Crystal, Symmetry, Theory, Remark, Formation enthalpy [eV per atom], observed
In2NiY, Cmcm, r2SCAN meta-GGA, -, -0.5, -
OPb, Aem2, r2SCAN+rVV10, -, -1.2, OPb (phase not stated): formation enthalpy = -220.5 kJ/mol (298 K)
AuBaNiSn2, P4/nmm, r2SCAN meta-GGA, -, -0.5, -
NbSi, Cmcm, r2SCAN meta-GGA, -, -0.6, -
Hg2RhF8, P-1, r2SCAN meta-GGA, -, -1.7, -
Rh2Ni3, Immm, DFT-LDA, doubtful: it includes the strain energy of another functional's geometry, 0.1, -
CsCu5O3, P-3m1, r2SCAN+U+rVV10, -, -0.7, -
wolframite-type InNbO4, -, r2SCAN meta-GGA, -, -2.5, -
Zr2TiGeO8, Imm2, DFT (PBEsol), -, -2.9, -
ClHIPm, R3m, r2SCAN+rVV10, -, -1.8, -
Ga2GeLa2, C2/m, r2SCAN meta-GGA, -, -0.8, -
Au2Fe2Pd5, C2/m, r2SCAN meta-GGA, -, -0.1, -
L12 PbPd3, -, vdW-DF3-opt2, -, -0.3, "formation enthalpy = -118.4 kJ/mol, or -0.3068 eV/atom (high-temperature direct synthesis calorimetry)"
CdS3SeZn3, R3m, DFT-LDA, -, -0.8, -
CoSbV, F-43m, r2SCAN meta-GGA, -, -0.2, -
BaLi2MnO8V2, P-3, r2SCAN+U, -, -2.6, -